Simulation summary

crystal, space group, theory, electronic permittivity, refractive index, birefringence, reflectance below the gap, electronic polarisability [Å³ per formula unit], experiment
Bi2NiPtO6, No. 146, HSE06 hybrid DFT, 6.58, 2.57, 0.073, 0.193, 19.5, -
KAuS, Cmcm, HSE06 hybrid DFT, 4.32, 2.08, 0.478, 0.123, 9.88, -
BiInSe3, No. 36, HSE06 hybrid DFT, 9.95, 3.15, 0.557, 0.269, 25.1, -
calcite-type ScBO3, -, HSE06 hybrid DFT, 3.40, 1.84, 0.082, 0.088, 5.31, "refractive index = 1.872 (at 589 nm, greatest principal value, handbook value in mineralogists' notation)"